Calculated properties

Q: What does r2SCAN meta-GGA give for intermetallic MgFeIr2 (Fm-3m)?
A: The magnetization is 0.87 T.

Q: What does r²SCAN+D3(BJ) give for ε-InSe (P-6m2) (-3% uniaxial strain along [0001], other dimensions held)?
A: The calculated energy gap is 0.6 eV.
In experiments on unstrained InSe (P-6m2), the band gap is 1.31 eV (4 K, near-band-edge photoluminescence peak).

Task: estimate the r2SCAN meta-GGA result for CsCl-type MgY.
Answer: ħΩ_p 4.2 eV, Fermi-surface rms of the electron group velocity 0.39 ×10⁶ m/s, N(E_F) for both spins 1.23 per eV per atom, λ_ep 0.38, λ_tr 0.47 and median phonon energy weighted by α_tr²F(ω)/ω 12 meV

Task: estimate the r²SCAN+rVV10 and r²SCAN result for CdInSbTe (R3m).
Answer: Fröhlich polaron constant α of conduction electrons 0.093, polaron binding energy for electrons 1.9 meV, electron-polaron mass m_pol 0.040 m0, valence-band Fröhlich constant 0.260, hole-polaron binding energy E_b 5.5 meV and polaron-renormalized hole effective mass 0.35 m0

Q: What does r2SCAN meta-GGA give for EuKP3O9 (P-6c2)?
A: The B/G is 3.39, the longitudinal sound velocity is 4.21 km s⁻¹, the shear sound velocity is 1.93 km s⁻¹, the average sound speed v_avg is 2.18 km s⁻¹, the Debye characteristic temperature is 258 K and the κ_min is 0.71 W/mK.

Q: What does r2SCAN meta-GGA give for hexagonal Gd2O3 (P-3m1)?
A: The cell volume per atom is 14 Å³/atom.
When Gd2O3 (Ia-3) is measured, the volume is 15.70 Å³/atom (diffraction).

Task: estimate the r²SCAN+U result for strontium chromium zirconium oxide (Sr2CrZrO6) (I4/m).
Answer: ΔE to next VB (same spin) 0.00 eV

Task: estimate the r2SCAN meta-GGA result for strontium gold antimonide (Sr6Au5Sb) (Immm).
Answer: DOS at the Fermi level 0.48 per eV per atom

Task: estimate the r2SCAN meta-GGA result for intermetallic Fe2MnSn (I4mm).
Answer: electric field gradient V_zz at Fe -3.02 ×10²¹ V/m², asymmetry parameter of the electric field gradient at Fe 0.42, electric field gradient V_zz at Mn -1.62 ×10²¹ V/m², asymmetry parameter of the electric field gradient at Mn 0.00, magnitude of e²qQ/h at the Mn site 13.0 MHz and frequency of the uppermost Mn NQR line 3.89 MHz

Q: What does revPBE give for 211 MAX phase AlTi2C?
A: The E_f is -0.7 eV/atom.

Task: estimate the DFT-LDA result for the (010) surface of Y6Au5Sn (Cmmm) (22.8 Å film) (remark: doubtful: it includes the strain energy of another functional's geometry).
Answer: surface energy per unit area 1.2 J/m^2

Q: What does HSE06 hybrid DFT give for the (110) surface of Hf2RuRh (P4/mmm) (4.5 Å film)?
A: The calculated energy gap is 0.0 eV.

Q: What does r2SCAN meta-GGA give for strontium ruthenium oxide (Sr2Ru7O18) (P-1)?
A: The DOS-weighted average phonon frequency ω_av is 369 cm⁻¹, the first-moment Debye temperature is 708 K, the largest frequency gap in the phonon band structure is 59 cm⁻¹, the zero-point energy (ZPE) is 68.6 meV atom⁻¹ and the gravimetric heat capacity at constant volume (298 K) is 0.433 J/g·K.

Q: What does r2SCAN meta-GGA give for UCeN2H (P4/nmm)?
A: The magnetic moment per atom is 0.6 μB per atom.

Task: estimate the r2SCAN meta-GGA result for intermetallic Ni3Pt5 (P4/mmm).
Answer: logarithmic derivative of the magnetic moment with respect to volume 0.71 and bulk modulus (K) 241 GPa

Task: estimate the r²SCAN with spin–orbit coupling result for Ca3Al2As4 (C2/c).
Answer: σ/τ in the direction of maximum conductivity at zero doping and T = 900 K 0.0016 ×10¹⁸ per Ω m s, undoped σ/τ along the second-best conducting axis at 900 K 0.00072 ×10¹⁸ per Ω m s and electrical conductivity divided by relaxation time (undoped, third-best conducting axis, 900 K) 0.00059 ×10¹⁸ per Ω m s

Q: What does r²SCAN+rVV10 give for Pnma SrSnO3(010) on Fm-3m CaS(100)?
A: The work of interfacial separation is 2.04 J/m^2, the shortest interatomic distance across the interface is 2.40 Å and the interface dipole is -0.13 eV.

Task: estimate the r2SCAN meta-GGA result for AlCr4SiC2 (P-6m2).
Answer: Cr 3d partial density of states at the Fermi level per eV per Cr atom 0.74, Al 3p partial density of states at the Fermi level per eV per Al atom 0.056, Si 3p partial density of states at the Fermi level per eV per Si atom 0.12 and C 2p partial density of states at the Fermi level per eV per C atom 0.089

Task: estimate the r2SCAN meta-GGA result for TlBa2O7H7 (C2/c).
Answer: shear modulus G 16.4 GPa, Young's modulus E 43.8 GPa, ν 0.33, mass density 4.89 g/cc, bulk modulus (K) 43.5 GPa and universal elastic anisotropy index 0.91

Task: estimate the r²SCAN+rVV10 result for AgLaSrTeSe2 (Cmcm).
Answer: m_e* (DOS) 1.4 m0, conduction-band effective DOS at 300 K 4e+19 cm^-3, energy separation between the two lowest conduction bands 0.12 eV, hole effective mass 0.68 m0, m_dh* 1.6 m0 and effective density of states in the valence band at 300 K 5.1e+19 cm^-3

Q: What does r2SCAN meta-GGA give for zinc cadmium sulfide (ZnCdS2) (Pmc21)?
A: The mass density is 4.499 g/cc, the average nearest-neighbor distance is 2.387 Å, the mean separation ⟨d⟩ between cadmium and its 4 closest neighbors is 2.535 Å and the mean separation ⟨d⟩ between zinc and its 4 closest neighbors is 2.348 Å.

Task: estimate the r2SCAN meta-GGA result for the (100) surface of Ag2Te4O11 (P-1) (ending in O (out of AgTeO4) over half a plane of Ag2Te2, O, O, AgTeO3 (out of AgTeO4) and 3 O).
Answer: outward displacement of the outermost O atoms relative to the slab centre -0.48 Å

Q: What does r²SCAN with HSE06 band edges give for substitutional nitrogen on the oxygen site in zinc oxide (ZnO2) (Pa-3) (in equilibrium with the phases into which the crystal would decompose)?
A: The defect formation energy at mid-gap is 3.21 eV.

Task: estimate the r²SCAN+U result for PtMnGeO6 (P-31c) (at 300 K).
Answer: third-order anharmonic force in classically sampled thermal configurations as a percent of the harmonic force 12, percent 4-phonon contribution to τ⁻¹ of heat-carrying phonons 2 and percent of lattice heat conduction due to interband phonon tunneling 3